SrLaCuSe3 in Pnma by HSE06 => theoretical band gap 1.87 eV
trigonal PdAuCoSn2 in P3m1 by BLYP => theoretical band gap 0.00 eV
monoclinic Ti2WC2 in Cm by HSE06 => theoretical band gap 0.00 eV
rhombohedral Er7IrI12 in R-3 by HSE06 (remark: 4f levels left out) => theoretical band gap 0.72 eV
cubic K2Sn2O3 by evGW0 => theoretical band gap 2.76 eV
tetragonal YMnCoSi2 in P4/nmm by r²SCAN => theoretical band gap 0.00 eV
rhombohedral BaGa2Sb2 in R-3m by HSE06 => theoretical band gap 0.00 eV; vs experiment: BaGa2Sb2 (orthorhombic, Pnma): band gap 0.35 eV (approximate)
antifluorite dimagnesium silicide by HSE06 => theoretical band gap 0.58 eV; vs experiment: band gap 0.78 eV (optical indirect gap)
monoclinic BaTiO3 (barium titanium oxide) in C2/c, (010) slab, 10.8 Å film by r2SCAN+D3(BJ)-ATM => theoretical band gap 4.27 eV; vs experiment: BaTiO3 (P4mm): band gap 3.2 eV (undoped)
tetragonal Sr2Ni3IrSb4 in P-4m2 by r²SCAN => theoretical band gap 0.00 eV
monoclinic Ba8As5 in C2/m by HSE06 => theoretical band gap 0.00 eV
Na9Ni5Sn5O19 in P1 by r2SCAN+U => theoretical band gap 1.91 eV
monoclinic PuTiO3Cl in C2/m by HSE06 => theoretical band gap 2.51 eV
hexagonal Ca3PtSn3Bi2 in P-62m by HSE06 => theoretical band gap 0.00 eV
CsMgBi in Pnma by G0W0 with spin-orbit coupling => theoretical band gap 0.43 eV
ScVxP1−xO4 (x = 0.75) in I4_1/amd, random-alloy phase by HSE06 => theoretical band gap 4.35 eV